First-principles data

compound; space group; case; method; volume [Å3/atom]; experimental value
germanane (GeH); No. 164; -; r2SCAN+rVV10; 17.1; -
ScNbBO; No. 63; -; PBE; 11.5; -
LuNi5P3; Cmcm; -; r2SCAN; 12.7; -
KSnBi; No. 186; -; LDA; 35.7; -
ThSe; No. 225; -; r2SCAN; 26.2; volume = 25.19 Å³/atom (diffraction)
AuGaCl₅; No. 5; -; r2SCAN+D4; 28.8; -
Zn2SeS; P-4m2; -; AM05; 21.4; -
BiSI; No. 59; -; r2SCAN+D4; 36.1; BiSI (Pnma): volume = 29.62 Å³/atom (diffraction)
ZrO₂; No. 62; -; r2SCAN; 11.9; ZrO2 (P21/c): volume = 11.72 Å³/atom (diffraction)
NaBaAs; No. 189; -; r2SCAN; 30.3; -
ordered SnTe₀.₂₅Se₀.₇₅; No. 6; -; vdW-DF3-opt2; 28.4; -
PdSn; No. 221; -; PBE; 19.1; PdSn (Pnma): volume = 18.74 Å³/atom (diffraction)
MgTi₂C; No. 194; -; r2SCAN; 15.5; -
VNbCN; No. 160; -; r2SCAN; 10.0; -
ThIrC₆; No. 191; -; r2SCAN+rVV10; 12.0; -
Li₂TiN₂; No. 164; -; r2SCAN; 8.7; -
cubic TiC; -; at 9 GPa; MACE-MPA-0 (machine-learned potential); 9.9; TiC (Fm-3m) at ambient pressure: volume = 10.13 Å³/atom (diffraction)
calcite-type ScBO₃; -; -; vdW-DF-cx; 10.0; volume = 9.93 Å³/atom (diffraction)
LiIrS2; P-3m1; -; r2SCAN; 15.9; -
GaAs; -; +2.4% uniaxial strain along [110]; PET-OMAD-S (machine-learned potential); 23.0; unstrained GaAs (F-43m): volume = 22.59 Å³/atom (diffraction)
smithsonite (ZnCO3); R-3c; -; PET-MAD-S 1.6 (machine-learned potential); 9.3; volume = 9.39 Å³/atom (diffraction)
TlPbBiF₆; No. 147; -; r2SCAN; 15.9; -
B2 NiAl; No. 221; -; MS2; 11.7; volume = 11.96 Å³/atom (diffraction)
BeAlVO₄; No. 12; -; PBE; 8.9; -
ordered In₀.₅Ga₀.₅N; No. 160; +1.2% uniaxial strain along [0001]; LDA; 13.3; -
AlB₃N₄; No. 187; -; PBE+D3(BJ); 10.7; -
LuAgMgS₃; No. 160; -; PBEsol; 20.3; -
Pd; -; at 15 GPa; LDA; 13.4; Pd (Fm-3m) at ambient pressure: volume = 14.71 Å³/atom (diffraction)
Chevrel-phase PbMo₆Se₆S₂; -; -; r2SCAN; 21.1; -
LiTaOF₄; No. 62; -; r2SCAN; 17.3; -
LaC₈; No. 70; -; r2SCAN; 11.1; -
Ni₂SbTe₂; No. 194; -; r2SCAN; 21.7; volume = 20.63 Å³/atom (diffraction)